Crystal; Symmetry; Case; Functional; Calculated minimum vertical band gap [eV]; Strain energy per atom [meV atom⁻¹]; Half-trace of the in-plane stress tensor (compression negative) [GPa]; observed
InAlP2; I-42d; +3% biaxial strain in the (001) plane; HISS+SOC; 2.253; 15.19; 3.500; Al0.5In0.5P (alloy, F-43m): smallest direct gap = 2.69 eV (film, 5 K)